Computed values

Au<sub>2</sub>Sn<sub>2</sub>O<sub>3</sub> [Pmn2<sub>1</sub>, no. 31] by r2SCAN+rVV10 → volume 15.0 Å³/atom
3C-gallium(III) phosphide by HSEsol → volume 19.9 Å³/atom [lab value: volume 20.24 Å³/atom (diffraction)]
Hf<sub>2</sub>CoIr<sub>2</sub>CuGa<sub>2</sub> [P-4m2, no. 115] by r2SCAN meta-GGA → resistivity times mean free path along worst axis 15.4 ×10⁻¹⁶ Ω m²
CuSe<sub>3</sub>Br [Pmna, no. 53] by revTPSS → formation energy -0.09 eV/atom
Ni<sub>3</sub>TeSe [P2<sub>1</sub>/m, no. 11] by r2SCAN meta-GGA → elastic constant (C11) 135 GPa, elastic constant (C12) 51.9 GPa, elastic constant (C13) 61.2 GPa, elastic constant (C22) 147 GPa, elastic constant (C23) 58.1 GPa, elastic constant (C33) 143 GPa
LaCu<sub>2</sub>GaGe [I4mm, no. 107], cell parameters taken from LaRh<sub>2</sub>GaGe by DFT (PBEsol) → density of states within about 0.2 eV of the Fermi level 0.379 states/eV per atom, Drude plasma energy (mean over directions) 5.144 eV, Drude plasma energy (in the basal plane) 4.755 eV, Drude plasma energy (along c) 5.845 eV, resistivity times mean free path, ρλ (mean over directions) 13.70 10⁻¹⁶ Ω m², resistivity times mean free path, ρλ (in the basal plane) 15.35 10⁻¹⁶ Ω m²
Cu2CdGeSe2S2 [Fmm2], 1 + 1 superlattice by PET-OMAD-S (machine-learned potential) → formation energy -0.38 eV/atom
CoZn [P4/mmm, no. 123] by r2SCAN meta-GGA → density 8.56 g/cm³
RuCu<sub>2</sub>Al [F-43m, no. 216] by HSE06 hybrid DFT → density of states within about 0.2 eV of the Fermi level 0.228 states/eV per atom, mean Fermi velocity 7.606 10⁵ m/s, shear modulus (Hill average) 68.30 GPa, Young's modulus (Hill average) 181.5 GPa, elastic constant C11 218.8 GPa, elastic constant C12 155.3 GPa
ZnTiNb2O8 [C2/c] by DD-RSH-CAM with spin-orbit coupling → calculated band gap 5.48 eV
O<sub>60</sub>Y<sub>40</sub> glass, point defect Pd<sub>Y</sub>, site-averaged, E<sub>F</sub> at VBM, μ from fcc Pd and hcp Y by r2SCAN meta-GGA (remark: the same calculation in HSE06 failed its lab check; a learned potential made the glass) → formation energy (charge +1) 7.60 eV, formation energy (charge 0) 8.54 eV, formation energy (charge -1) 9.64 eV, formation energy (charge -2) 12.21 eV, formation energy (charge -3) 14.71 eV
AgInTe2 [I-42d], Ni on In's site, in the growth that favours it most by r2SCAN+rVV10 with HSE06 band edges → formation energy with Fermi level in mid gap 0.93 eV
orthorhombic Fe<sub>3</sub>Al<sub>2</sub>Si<sub>4</sub>(001) covered by tetragonal Sn(110), fit 2 by r2SCAN+rVV10 → work of separation 2.47 J/m², shortest distance across 2.52 Å, contact potential 0.477 eV
Sc<sub>3</sub>C<sub>4</sub> [I4/m, no. 87] by DFT (PBEsol) → magnetic moment 0.00 μB/atom
BiHf<sub>4</sub>Zr<sub>3</sub>O<sub>16</sub> [P1, no. 1] by r2SCAN meta-GGA → volume 11.5 Å³/atom
SrSc2O4 [Cmcm], (130) surface, ending in SrO over 2 O, from the bulk band edges by r2SCAN meta-GGA → surface electron affinity 1.47 eV
Sc<sub>4</sub>CTe<sub>2</sub>Se [P2/m, no. 10] by r2SCAN meta-GGA → elastic constant (C11) 156 GPa, elastic constant (C12) 40.5 GPa, elastic constant (C13) 50.8 GPa, elastic constant (C22) 169 GPa, elastic constant (C23) 53.5 GPa, elastic constant (C33) 163 GPa
YAg<sub>3</sub> [Pmmn, no. 59] by r2SCAN meta-GGA → plasma frequency 4.33 eV, rms Fermi velocity 5.85 ×10⁵ m/s, resistivity times mean free path 16.6 ×10⁻¹⁶ Ω m², lowest plasma frequency 3.69 eV, highest plasma frequency 4.63 eV, resistivity times mean free path along best axis 14.4 ×10⁻¹⁶ Ω m²
Hg8Cd15ReSe16S8 [P1, triclinic] by r2SCAN meta-GGA → calculated band gap 0.00 eV
pentavanadium trisilicide [I4/mcm, no. 140], Te as a dilute alloying solute by r2SCAN meta-GGA (remark: it replaces Si) → heat of solution at saturation 1.49 eV, change of volume 8.2 Å³ per solute atom
chalcopyrite zinc tin phosphide, point defect P<sub>Sn</sub>, in the growth environment that most promotes this defect by r2SCAN with HSE06 band edges → formation energy with Fermi level at valence band top (charge +1) 0.32 eV, formation energy with Fermi level at valence band top (charge 0) 1.58 eV, formation energy with Fermi level at valence band top (charge -1) 3.12 eV
Y<sub>2</sub>RhGa<sub>6</sub> [P-3, no. 147], neutral point defect Rh<sub>Y</sub>, 27-atom supercell, elemental reference states by DFT (PBEsol) → formation energy 1.97 eV
tetragonal zircon BVO [I4<sub>1</sub>/amd, no. 141], (301)-oriented surface by r2SCAN+rVV10 → surface energy 0.61 J/m2
KSbSe<sub>2</sub> [P-1, no. 2], geometry: r2SCAN-rVV10 by QSGW → calculated least direct gap 2.90 eV
1L-MoS<sub>2</sub> contacted by TiS<sub>2</sub> by r2SCAN+rVV10 → unrelaxed work of separation 0.282 J/m², spacing 3.30 Å, work function of the contact 5.98 eV, change of vacuum level on adding the sheet -0.158 eV
ZnCo<sub>3</sub>O<sub>7</sub> [R-3, no. 148] by r2SCAN+U → electron density of states mass 8.7 m_e, effective density of conduction states at 300 K 6.4e+20 per cm³, distance to the next conduction band of its spin 0.16 eV, hole mass 6.8 m_e, hole density of states mass 9.4 m_e, effective density of valence states at 300 K 7.2e+20 per cm³
Ca<sub>3</sub>Rh<sub>2</sub>Ge<sub>4</sub> [C2/m, no. 12] by r2SCAN meta-GGA → volume 20.6 Å³/atom
Sr<sub>2</sub>FeRuO<sub>6</sub> [Fm-3m, no. 225] by r2SCAN+U → field gradient Vzz (Ru) -0.086 ×10²¹ V/m², field gradient's asymmetry (Ru) 0.00, quadrupole coupling size (Ru) 0.955 MHz, highest NQR line (Ru) 0.286 MHz, field gradient Vzz (O) 8.24 ×10²¹ V/m², field gradient's asymmetry (O) 0.00
Ta<sub>4</sub>InC<sub>2</sub>As [P-6m2, no. 187], neutral point defect In<sub>As</sub>, 32-atom supercell, elemental reference states by r2SCAN+SOC → formation energy 2.08 eV
Sr<sub>3</sub>CaSe<sub>4</sub> [P4/mmm, no. 123], n-type carriers by HSE06+SOC → Seebeck coefficient at 300 K (doping 1e+18 per cm³) -487 μV/K, Seebeck coefficient at 300 K (doping 1e+19 per cm³) -292 μV/K, Seebeck coefficient at 300 K (doping 1e+20 per cm³) -119 μV/K, Seebeck coefficient at 300 K (doping 1e+21 per cm³) -28 μV/K
CdMn<sub>2</sub>SnO<sub>6</sub> [R3, no. 146] by r2SCAN meta-GGA → magnetic moment 0.80 μB/atom
TlCrI<sub>4</sub> [C2/c, no. 15] by r2SCAN+U+rVV10 → mean spins with what they induce (Cr) 3 μB